First-principles data

formula & space group & system & functional & remark & result & expt. \\
\hline
Ir5MnMg2B2 & P4/mbm & neutral missing Mn atom, Mn-rich growth conditions & r2SCAN meta-GGA & - & ΔE_f 2.69 eV & - \\
AlCoZr & Pnma & - & r2SCAN meta-GGA & - & size of the Co NMR quadrupolar coupling C_Q 51.3 MHz; highest zero-field quadrupole resonance frequency of the Co nuclei 9.89 MHz; Al-site V_zz -1.48 ×10²¹ V/m²; η_Q(Al) 0.71; size of the Al NMR quadrupolar coupling C_Q 5.24 MHz; highest zero-field quadrupole resonance frequency of the Al nuclei 1.46 MHz & - \\
PdSeO3 & C2/m & Pd self-interstitial & HSE06 hybrid DFT & - & E(+1/0) - E_VBM 1.26 eV; E_CBM - E(+1/0) 0.93 eV & - \\
Rh5In7 & I4mm & - & r2SCAN meta-GGA & - & optical absorption per unit volume of a small spherical particle in water between 400 and 700 nm 22 μm²/μm³; optical absorption per unit volume of a small spherical particle in water between 700 and 1350 nm 5.1 μm²/μm³ & - \\
SrBaPCl & R3m & - & optB88-vdW & - & calculated energy gap 1.49 eV & - \\
Rb2CO3 & P21/c & - & r2SCAN meta-GGA & - & mean atomic volume 18.0 Å³/atom & volume 17.98 Å³/atom (diffraction) \\
Hf2Al2Ca2O9 & Pbcn & F incorporated on the O sublattice, 8d site (0.01, 0.23, 0.93) & HSE06 hybrid DFT & further charges may be stable & E(+1/−1) - E_VBM 5.79 eV; E_CBM - E(+1/−1) 1.06 eV & - \\
GaNi12B5 & Immm & - & r2SCAN meta-GGA & - & plasma frequency ω_p 2.47 eV; root mean square (RMS) electron velocity on the Fermi surface 2.19 ×10⁵ m/s; ρ_0 × λ 19.4 ×10⁻¹⁶ Ω m²; ħω_p,min 2.18 eV; maximum Drude plasma frequency 2.72 eV; ρλ product along the best axis 16.9 ×10⁻¹⁶ Ω m² & - \\
MnNi5Ga2 & I4/mmm & - & r2SCAN meta-GGA & - & K_0 177 GPa & - \\
Al2Se2S & Imm2 & - & r2SCAN and r2SCAN+rVV10 & signs depend on the cell's orientation & Pockels coefficient r51 2.30 pm/V; Pockels coefficient r23 -1.56 pm/V; Pockels coefficient r42 -1.50 pm/V; Pockels coefficient r13 1.05 pm/V; Pockels coefficient r33 0.30 pm/V & - \\
FeRuN4 & P2/m & 1 + 1 superlattice & PET-OMat-S (machine-learned potential) & - & mean atomic volume 8.4 Å³/atom & - \\
Si7Se12S2 & Ibam & - & HSE06 hybrid DFT & - & calculated energy gap 3.28 eV & - \\
Ni2YGe2 & I4/mmm & - & r2SCAN meta-GGA & - & shear modulus 56 GPa; E 146 GPa & - \\
OsLaCaO6 & P312 & - & HSE06 hybrid DFT & - & maximum absolute local magnetic moment on Os (atomic-sphere integration) 0.44 Bohr magnetons & - \\
LiCO2 & P21/c & neutral O vacancy (site 1 of 2), 32-atom cell, from the pure elements & optB86b-vdW & doubtful: it includes the strain energy of another functional's geometry & ΔE_f 5.32 eV & - \\
GaAlTe2 & P-6m2 & electrons & HSE06 + SOC & - & largest ratio of power factor to scattering time at room temperature 9.8 ×10¹⁰ W/(m K² s); largest ratio of power factor to scattering time at 600 K 23 ×10¹⁰ W/(m K² s); largest ratio of power factor to scattering time at 900 K 48 ×10¹⁰ W/(m K² s) & - \\
HgSb2SeSCl2 & Cm & - & r2SCAN meta-GGA & - & calculated minimum direct band gap 1.305 eV & - \\
ZnRu5Y2B2 & P4/mbm & - & r2SCAN meta-GGA & - & enthalpy of formation -0.38 eV per atom & - \\
ZrSrSb & P4/nmm & Sb-121 Mossbauer data & r2SCAN+rVV10 & - & Sb isomer shift relative to InSb 1.88 mm/s; nuclear quadrupole coupling constant of antimony -1.81 mm/s; Sb-site V_zz 4.13 ×10²¹ V/m²; η_Q(Sb) 0.00 & - \\
GaKSe2 & I4/mcm & at the lattice parameters of KGaPo2 & HSE06 hybrid DFT & - & mean nearest-neighbor separation 2.786 Å; average distance from the Se site to its 2 nearest neighbors 2.517 Å & - \\
InMn2AgTe4 & I-42m & biaxially strained by +1.5% in the (001) plane, cell otherwise fixed & MACE-MPA-0+D3(BJ) (machine-learned potential) & - & wavenumber of the lowest-lying optical phonon at the Brillouin zone centre (negative if imaginary) 38.51 cm^-1 & - \\
amorphous In–Ga–Zn–O (14.3 at.% In, 14.3 at.% Ga, 14.3 at.% Zn and 57.1 at.% O) & - & Ag incorporated on the In site & HSE06 hybrid DFT & this method failed its lab check; a learned potential made the glass & CTL standard deviation across sites, (+1/0), relative to E_VBM 0.34 eV; CTL standard deviation across sites, (0/-1), relative to E_VBM 0.18 eV; CTL standard deviation across sites, (-1/-2), relative to E_VBM 0.27 eV & - \\
CaPd6In5 & Cmmm & - & r2SCAN meta-GGA & - & optical absorption per unit volume of a small spherical particle in water between 400 and 700 nm 27 μm²/μm³; optical absorption per unit volume of a small spherical particle in water between 700 and 1350 nm 5.1 μm²/μm³ & - \\
MgVSiO5 & Cc & - & r2SCAN+U shifted to the HSE06 gap & - & photon energy at which the direct absorption coefficient reaches 1 μm⁻¹ 3.23 eV; calculated absorption edge offset above E_g 0.30 eV; photon energy at which the direct absorption coefficient reaches 10 μm⁻¹ 5.07 eV; direct optical absorption coefficient α at λ = 589 nm 0.00 per μm; ideal PCE at 0.5 μm absorber thickness (direct transitions only) 2.7 % & - \\
LaOS(201) with a SrHfO3(010) overlayer & - & - & r2SCAN+rVV10 & - & ideal work of separation 1.37 J m⁻²; d_min (film–substrate) 2.02 Å; interfacial dipole -0.548 eV & - \\
SiGe(110) with a BaB2Se6(001) overlayer & - & - & r2SCAN+rVV10 & - & ideal work of separation 1.02 J m⁻²; d_min (film–substrate) 2.30 Å; interfacial dipole -0.67 eV & - \\
tetragonal SnTiO3 & P4mm & - & GGA-PBEsol & without LO-TO splitting & maximum zone-center phonon frequency (no LO-TO splitting) 769 cm^-1 & SnTiO3 (R-3): highest zone-centre phonon 706 cm⁻¹ (powder, 300 K, Raman) \\
MoMnB2 & Amm2 & - & r2SCAN meta-GGA & - & K_0 256 GPa & - \\
2H-SiC & P63mc & - & PET-MAD-S 1.6 (machine-learned potential) & - & mean atomic volume 10.4 Å³/atom & volume 10.34 Å³/atom (diffraction) \\
ZrPt3Zn2 & P-3m1 & - & r2SCAN meta-GGA & - & ρλ figure of merit along the worst transport axis 28.2 ×10⁻¹⁶ Ω m² & - \\
Sr4N2AtBr & R-3m & - & r2SCAN+rVV10 & - & electron mass m* in the basal (ab) plane 0.40 m₀; conduction-band effective mass along c 0.39 m₀ & - \\
Sc2TiTe4 & C2/m & - & r2SCAN+rVV10 & - & shear modulus 32.1 GPa; E 79.0 GPa; ν 0.23; ρ 5.58 g/cc; hydrostatic bulk modulus 48.9 GPa; elastic anisotropy (universal index) 0.31 & - \\